Measured properties

| compound | unit-cell volume [Å³], experimental |
|---|---|
| Na2Mg(CO3)2 (eitelite, R-3, hexagonal axes, Z = 3) | 347 |
| IrGe4 (P3121, 15 atoms per cell, single crystal, 300 K, X-ray diffraction) | 259.7 |
| FeS2 (pyrite, Pa-3, Z = 4, 299 K) | 158 |
| RbI (fcc, Fm-3m, 8 atoms per cell) | 393.2 |
| HoMnO3 (P63cm, Z = 6, X-ray diffraction) | 373.4 |
| H12PdC6S3Cl2 (P212121, Z = 4, 298 K, diffraction) | 1128 |
| FeV2O4 (spinel, Fd-3m, Z = 8) | 607.6 |
| Pd25Ge9 (P-3, 34 atoms per cell) | 496.3 |